{"formula": "SrAu₂Sn₂ intermetallic", "sg": "P4/nmm, No. 129", "xc": "r2SCAN", "remark": "has imaginary modes; without LO-TO splitting", "ω_max(Γ) [cm^-1]": 169}
{"formula": "potassium neptunium fluoride K₃NpF₆", "sg": "P2₁/c, No. 14", "xc": "r2SCAN", "energy above the convex hull [meV/atom]": 44, "cohesive energy [eV/atom]": 4.62, "crystal density [g/cm^3]": 3.97, "formation energy E_f calculated with spin–orbit coupling (SOC) [eV/atom]": -3.373}
{"formula": "GeMoO₄", "sg": "P2₁/c, No. 14", "xc": "r2SCAN", "formation enthalpy [eV/atom]": -1.94}
{"formula": "In₄BiSb₂Se", "sg": "I-42m, No. 121", "case": "+2% (100) biaxial strain", "xc": "LDA", "lowest zone-center optical phonon frequency (negative if imaginary) [cm^-1]": 32.66}
{"formula": "Pt2InBi2", "sg": "P21/m", "xc": "r2SCAN", "C46 [GPa]": 2.1}
{"formula": "Y₃LuCo₄ intermetallic", "sg": "Cm, No. 8", "case": "at p = 5 GPa", "xc": "r2SCAN", "average DOS within approximately ±0.2 eV of the Fermi level [states/eV per atom]": 0.844}
{"formula": "strontium copper scandium selenide SrCuScSe₃", "sg": "P2₁/m, No. 11", "case": "Li_Sr, at the allowed chemical potentials that minimize its formation energy", "xc": "r2SCAN with HSE06 band edges", "ΔEf(q = 0) with the Fermi energy at the VBM [eV]": 0.72, "ΔEf(q = -1) with the Fermi energy at the VBM [eV]": 0.76}
{"formula": "thallium manganese indium sulfide TlMnIn₄S₈", "sg": "R3m, No. 160", "xc": "r2SCAN", "unsigned on-site spin magnetic moment (Mn, w/ SOC) [μB]": 4.23}
{"formula": "CrNi5Zn4", "sg": "P4/mmm", "xc": "r2SCAN", "remark": "metallic, and in good metals electrons carry most of the heat", "B/G": 2.17, "longitudinal sound velocity [km s⁻¹]": 5.59, "shear-wave speed cs [km s⁻¹]": 2.99, "Debye-averaged speed of sound [km s⁻¹]": 3.33, "Debye characteristic temperature [K]": 438, "minimum lattice contribution to the thermal conductivity [W/mK]": 1.3}
{"formula": "calcite-type ScBO₃", "sg": "R-3c, No. 167", "case": "temperature: 300", "xc": "r2SCAN", "κL along the highest-κ direction at 300 K (r2SCAN, BTE) [W/mK]": 18.34, "lattice contribution to the thermal conductivity at 300 K (directional average, single isotope per element, r2SCAN + BTE) [W/mK]": 18.13, "four-phonon contribution to the total scattering rate of heat-carrying phonons at 300 K (BTE, r2SCAN) [%]": 5.0, "phonon MFP at 50% of cumulative κL at 300 K from the Boltzmann transport equation with r2SCAN [nm]": 33.0, "BTE-calculated LTC along the a axis at 300 K using r2SCAN [W/mK]": 18.34, "component of the lattice thermal conductivity tensor along b at 300 K (DFT-r2SCAN, BTE) [W/mK]": 18.34, "experiment": "thermal conductivity 23 W/(m K) (along c, 300 K, absolute steady-state longitudinal heat flow)"}
{"formula": "aluminum vanadium oxide AlVO₄", "sg": "Pnc2, No. 30", "xc": "r2SCAN", "size of the V NMR quadrupolar coupling CQ [MHz]": 8.58, "highest pure quadrupole resonance frequency of vanadium [MHz]": 1.72}
{"formula": "SrIn", "sg": "R-3m", "case": "started as R-3m", "xc": "HSE12s", "θD^el [K]": 179.3}
{"formula": "RhAg4Zn5", "sg": "P4/mmm", "xc": "r2SCAN", "DOS at EF [per eV per atom]": 0.23}
{"formula": "Ag₂CdSiS₄", "sg": "Pmn2₁, No. 31", "case": "V_Si[0], Si-rich regime", "xc": "r2SCAN", "defect formation enthalpy ΔHf [eV]": 5.24}
{"formula": "Ba₄ZnAl₃ intermetallic", "sg": "Pmm2, No. 25", "xc": "r2SCAN", "Vzz at the Zn nucleus [×10²¹ V/m²]": -7.93, "Zn quadrupolar asymmetry parameter ηQ": 0.37, "size of the Zn NMR quadrupolar coupling CQ [MHz]": 23.4, "highest pure quadrupole resonance frequency of zinc [MHz]": 6.84}
{"formula": "Li₂Ba₂AsP", "sg": "P-6m2, No. 187", "xc": "r2SCAN+rVV10", "conduction-band effective mass parallel to the ab plane [m₀]": 0.39, "electron effective mass along [001] [m₀]": 0.59}
{"formula": "ZrRhZnIn", "sg": "F-43m", "xc": "r2SCAN", "cell volume per atom [Å3/atom]": 17.2}
{"formula": "LiTlHPO3", "sg": "C2", "case": "electrons", "xc": "r2SCAN + spin-orbit coupling", "maximum power factor divided by relaxation time at 300 K [×10¹⁰ W/(m K² s)]": 11, "maximum power factor divided by relaxation time at 600 K [×10¹⁰ W/(m K² s)]": 19, "maximum power factor divided by relaxation time at 900 K [×10¹⁰ W/(m K² s)]": 20}
{"formula": "scandium telluride Sc₅Te", "sg": "P4/mmm, No. 123", "xc": "r2SCAN+rVV10", "shear modulus μ [GPa]": 44, "E-modulus [GPa]": 108}
{"formula": "C₇H₄Cl₂O", "sg": "P2₁, No. 4", "case": "+3% (001) biaxial strain", "xc": "LDA", "theoretical band gap Eg [eV]": 2.70}
{"formula": "In₄GaAs₃Sb₂", "sg": "R3m, No. 160", "case": "at p = 6 GPa", "xc": "PET-OMat-S (machine-learned potential)", "lowest zone-center optical phonon frequency (negative if imaginary) [cm^-1]": 19.56}
{"formula": "Hf₄CoAg intermetallic", "sg": "P4/mmm, No. 123", "case": "(110) surface, 8.9 Å slab", "xc": "mBEEF", "average DOS within approximately ±0.2 eV of the Fermi level [states/eV per atom]": 0.815, "electron spin polarization in an energy window around EF [%]": 5.26, "maximum local spin moment [μB]": 1.308}
{"formula": "zirconium iron nitride Zr₄Fe₂N", "sg": "Fd-3m, No. 227", "xc": "r2SCAN", "shear modulus μ [GPa]": 69, "E-modulus [GPa]": 178}
{"formula": "BaCo2F6", "sg": "P-31m", "case": "+1.6% uniaxial strain along [11-20]", "xc": "HSE06", "lowest zone-center optical phonon frequency (negative if imaginary) [cm^-1]": 82.33}
{"formula": "AgIn₃P₂Se₂", "sg": "P-4m2, No. 115", "xc": "r2SCAN+rVV10", "∂Eg/∂p [meV/GPa]": 49.9, "theoretical band gap volume deformation potential [eV]": -3.08, "theoretical logarithmic volume derivative of the minimum direct bandgap [eV]": -3.08, "bulk modulus [GPa]": 61.8}
{"formula": "NiAuBi2", "sg": "P-3m1", "xc": "r2SCAN", "formation enthalpy [eV/atom]": -0.01}
{"formula": "LaRhBi₂ intermetallic", "sg": "P4/nmm, No. 129", "xc": "r2SCAN+rVV10", "volume-specific absorption cross-section σ_abs/V of a small sphere in H₂O (400–700 nm) [μm²/μm³]": 20, "volume-specific absorption cross-section σ_abs/V of a small sphere in H₂O (700–1350 nm) [μm²/μm³]": 6.3}
{"formula": "rubidium promethium telluride RbPmTe₄", "sg": "P4/nbm, No. 125", "xc": "HSE06", "remark": "4f levels left out", "theoretical band gap Eg [eV]": 0.76}
{"formula": "bismuth vanadium oxide BiV₃O₆", "sg": "P2₁/c, No. 14", "xc": "r2SCAN+U+rVV10", "formation enthalpy [eV/atom]": -2.23}
{"formula": "Fm-3m TiN(100) on Cmc21 Rb2S3(010)", "xc": "r2SCAN+rVV10", "shortest film–substrate distance [Å]": 2.32, "interfacial dipole [eV]": -0.430}
{"formula": "amorphous ZrO₂ with a Pd₃Co overlayer", "xc": "r2SCAN", "remark": "a learned potential made the glass; this method failed a lab check: effective work function on HfO₂", "metal gate effective work function [eV]": 4.804}
{"formula": "cesium strontium uranium telluride Cs₃Sr₂UTe₆", "sg": "C2/m, No. 12", "xc": "r2SCAN+rVV10", "effective mass of electrons [m₀]": 4.70}